First-principles data

Formula & Space group & Theory & Result & experiment \\
\hline
MgZnS2 & Pmc21 & HSE06 & theoretical lowest direct bandgap 3.90 eV & - \\
cubic Ba2 Bi1 La1 O6 & Fm3̄m & HSE06 & theoretical lowest direct bandgap 4.25 eV; density 6.97 g/cc; ΔE vs. competing phases 31 meV per atom & Ba2 Bi1 La1 O6 (monoclinic double perovskite, C2/m): optical gap 1.77 eV (powder, diffuse reflectance) \\
kesterite Cu2ZnGeS4 & I-4 & HSE06 & theoretical lowest direct bandgap 2.00 eV; density 4.32 g/cc; ΔE vs. competing phases -19 meV per atom & band gap 2.25 eV (single crystal, spectroscopic ellipsometry at room temperature); Cu2ZnGeS4 (orthorhombic, Pmn21): density 4.35 g/cm³ \\
cubic B1 F7 Rb1 Sb1 & P2₁3 & HSE06 & theoretical lowest direct bandgap 7.54 eV & - \\
Li2Th(CN2)3 & P3112 & r2SCAN & theoretical lowest direct bandgap 4.14 eV & - \\
AuInP2 & C2221 & HSE06 & theoretical lowest direct bandgap 2.54 eV & - \\
cubic As1 F6 Rb1 & Fm3̄m & HSE06 & theoretical lowest direct bandgap 8.44 eV & - \\
triclinic Ca1 Mo1 O7 W1 & P1 & HSE06 & theoretical lowest direct bandgap 3.58 eV & - \\